DFT results

We ran r²SCAN+rVV10 with HSE06 band edges on S on Cl's site in LiNb6Cl19 (Pmma) (site 4j at 0.15 0.5 0.93) and found that its emission FWHM at 300 K for hole capture in charge state -1 is 0.30 eV.

When Rb$_{2}$La$_{2}$PuO$_{6}$ (C2/m) is calculated with r²SCAN, the Pu–O nearest-neighbor distance is 2.20 Å, the La–O nearest-neighbor distance is 2.39 Å and the Rb–O nearest-neighbor distance is 2.97 Å.

We ran r²SCAN on NbNi$_{9}$Al$_{2}$ (P4/mmm) and found that its EFG tensor eigenvalue V$_{zz}$ for Nb is 1.49 ×10²¹ V/m², its EFG asymmetry parameter η at the Nb site is 0.00, its magnitude of e²qQ/h at the Nb site is 11.5 MHz, its max. NQR freq. (Nb) is 1.92 MHz and its EFG tensor eigenvalue V$_{zz}$ for Al is 0.02 ×10²¹ V/m².

When Sr$_{2}$InRh$_{3}$O$_{8}$ (R3m) (at 300 K) is calculated with r²SCAN, the wavenumber below which vibrational modes carry 50% of the heat current is 99 cm^-1 and the wavenumber below which vibrational modes carry 90% of the heat current is 261 cm^-1.

We ran r²SCAN+rVV10 on the sulfur interstitial in Mg$_{2}$ZnTe$_{3}$ (Cc) and found that its interstitial sulfur binding energy is -0.46 eV, its change in cell volume induced by one extra sulfur atom is 16.5 Å³ and its S-induced change in net cell magnetic moment (one atom added) is 0.00 Bohr magnetons.

When MgSb2Te4 (R-3m) is calculated with strained cells' levels (r²SCAN, without spin-orbit coupling), the conduction-band deformation potential is 1.8 eV.

We ran HSE on Cl on O's site next to interstitial H in alpha-Al2O3 (R-3c) (remark: a lower state of Cl_O–H_i(+3) may be missing; shallow levels aren't counted) and found that its highest stable charge state is 3 e.

When PdAu$_{3}$Be$_{4}$ (R3) is calculated with r²SCAN, the phonon-limited resistivity at 300 K along the most conductive direction (r2SCAN) is 16.28 μΩ-cm, the resistivity anisotropy ρ$_{max}$/ρ$_{min}$ (r2SCAN) is 1.17, the ρ$_{ph}$(77 K) from Ziman's formula with r2SCAN is 2.42 μΩ-cm, the r2SCAN relative temperature coefficient of the electron-phonon resistivity, d(ln ρ)/dT, at 300 K is 0.391 % per K, the Drude momentum relaxation time at T = 300 K calculated with r²SCAN is 7.5 fs and the r2SCAN plasma frequency is 6.01 eV.

When CaRuB (P-6m2) is calculated with r²SCAN, the formation energy per atom is -0.28 eV/atom.

We ran HSE on the (100) face of CuInSnSe$_{4}$ (I$\bar{4}$) (Se-terminated, with half a layer of Se and CuInSn beneath, from the bulk band edges) and found that its CBM depth below vacuum is 5.05 eV.

We ran r²SCAN+U+rVV10 on KWCl$_{6}$ (C2/c) and found that its largest sphere-integrated spin magnetisation is 0.63 Bohr magnetons, its mean spin-splitting energy over the uppermost 1 eV of the occupied bands is 0.020 eV, its average spin splitting in the lowest 1 eV of unoccupied states is 0.046 eV and its energy of the lowest competing magnetic order relative to the lowest altermagnetic order is 0.2 meV per magnetic atom.

We ran r²SCAN on LaCe$_{2}$GeN$_{5}$ (I4/mcm) and found that its formation energy relative to the convex hull is 0.0 meV atom⁻¹, its cohesive energy is 5.72 eV/atom and its crystallographic density D$_{x}$ is 7.44 g/cm³.

When a crystalline Ta$_{3}$TiN$_{4}$/a-Al$_{2}$O$_{3}$ gate stack, with 4.5 interfacial O atoms per nm² is calculated with r²SCAN with HSE06 band edges (remark: a learned potential made the glass; doubtful), the Φ$_{Bp}$ is 3.559 eV.

We ran r²SCAN+rVV10 on Fm-3m MgSe(100) on P21/c LaTaO4(100) and found that its W$_{sep}$ is 1.06 J/m^2, its minimum interfacial distance is 2.03 Å and its interface dipole potential step ΔV is 1.41 eV.

When CrRu$_{2}$Ir$_{5}$ (Fmm2) is calculated with r²SCAN, the number of electrons in occupied 3d states per Cr atom is 5.0, the occupied Cr 3d band center relative to the Fermi level is -2.53 eV, the number of electrons in occupied 4d states per Ru atom is 7.2, the occupied Ru 4d band center relative to the Fermi level is -3.48 eV, the number of electrons in occupied 5d states per Ir atom is 7.8 and the occupied Ir 5d band center relative to the Fermi level is -4.08 eV.

We ran HSE06 with spin–orbit coupling on p-type carriers in AgZn$_{3}$InS$_{5}$ (P1) and found that its absolute Seebeck coefficient S(T = 900 K) at doping level N = 1e+18 cm⁻³ is 716 uV/K, its absolute Seebeck coefficient S(T = 900 K) at doping level N = 1e+19 cm⁻³ is 518 uV/K, its absolute Seebeck coefficient S(T = 900 K) at doping level N = 1e+20 cm⁻³ is 323 uV/K and its absolute Seebeck coefficient S(T = 900 K) at doping level N = 1e+21 cm⁻³ is 142 uV/K.

When N on Se's site in La2O2Se (P-3m1) is calculated with HSE, the charge-state transition level (+/0) referenced to the VBM is 0.86 eV, the charge-state transition level (+/0) under the CBM is 2.52 eV, the charge-state transition level (0/-) referenced to the VBM is 1.08 eV and the charge-state transition level (0/-) under the CBM is 2.30 eV.

When AgFe(CO$_{3}$)$_{2}$ (R$\bar{3}$) is calculated with HSE, the high-frequency relative permittivity is 3.74, the refr. index is 1.93, the double refraction is 0.279, the sub-bandgap reflectance is 0.101 and the optical polarizability is 12.4 Å³ per formula unit.

When Mg$_{2}$SiO$_{4}$(010) (Pnma) covered by ScNi$_{2}$(100) (Fd$\bar{3}$m) is calculated with r²SCAN+rVV10, the minimum interfacial distance is 1.96 Å and the interface dipole potential step ΔV is 0.31 eV.

When Be$_{2}$GaVO$_{6}$ (P$\bar{1}$) is calculated with r²SCAN, the calculated smallest direct band-gap energy E$_{g}$,dir is 1.80 eV.

We ran r²SCAN on NbPt$_{8}$Al$_{2}$ (C2/m) and found that its Re(ε) at 633 nm is 8.8 and its imaginary permittivity ε″ at 633 nm is 33.

We ran DFT-LDA on ordered Si$_{0.5}$Sn$_{0.5}$ (P3m1) and found that its formation energy per atom is 0.16 eV/atom.

When Eu$_{2}$ZnGe$_{2}$OS$_{6}$ (P$\bar{4}$2$_{1}$m) is calculated with PBE0, the lattice parameter along the a axis is 9.435 Å and the cell parameter along the c axis is 6.191 Å. Experiment gives it a = 9.397, c = 6.159 Å (powder XRD).

We ran r²SCAN on IrPS (P213) and found that its cohesive energy including spin-orbit coupling is 5.10 eV/atom.

We ran OFR2 on a neutral Sr vacancy in Sr2MnFeO6 (P4/mmm) (40-atom cell) and found that its N(E) within ~0.4 eV of E$_{F}$ is 0.367 states/eV per atom, its degree of spin polarisation around E$_{F}$ is 23.87 %, its net μ$_{spin}$ per cell is 26.1 Bohr magnetons and its max. atomic spin moment m$_{s}$ is 2.734 Bohr magnetons.

When La3O2F5 (Pnma) is calculated with r²SCAN, the EFG tensor eigenvalue V$_{zz}$ for O is 0.67 ×10²¹ V/m², the EFG asymmetry parameter η at the O site is 0.85, the magnitude of e²qQ/h at the O site is 0.416 MHz and the max. NQR freq. (O) is 0.113 MHz.

We ran r²SCAN on the neutral nickel vacancy in NbNi$_{4}$P$_{16}$ (C2/c) (site 8f at 0.25 0.06 0.13, Ni-rich) and found that its formation energy is 2.95 eV.

When Ti2ZnGa (Fm-3m) is calculated with r²SCAN, the avg. Bader charge (Ti) is 1.03 e, the avg. Bader charge (Zn) is -0.82 e and the avg. Bader charge (Ga) is -1.23 e.

We ran r²SCAN with HSE06 band edges on boron substituting for carbon in Cs$_{2}$PtC$_{2}$ (P$\bar{3}$m1) (in the growth that favours it most) (remark: further charges may be stable) and found that its ΔH$_{f}$ (E$_{F}$ = E$_{VBM}$ + E$_{g}$/2) is 1.50 eV.

When iodine substituting for selenium in PdSe (P4$_{2}$/mbc) (site 16i at 0.11 0.82 0.22, in the growth that favours it most) is calculated with r²SCAN with HSE06 band edges (remark: further charges may be stable), the ΔH$_{f}$ (E$_{F}$ = E$_{VBM}$ + E$_{g}$/2) is 1.04 eV.

When Pb$_{3}$HgS$_{4}$ (P4/mmm) is calculated with DFT-LDA, the N(E) within ~0.2 eV of E$_{F}$ is 0.077 states/eV per atom.

When pyrite-type RuTe$_{2}$ is calculated with r²SCAN, the ⟨ε$_{static}$⟩ is 24.3, the average polar phonon energy is 30 meV and the mean energy of the phonon modes ⟨E$_{ph}$⟩ is 20 meV.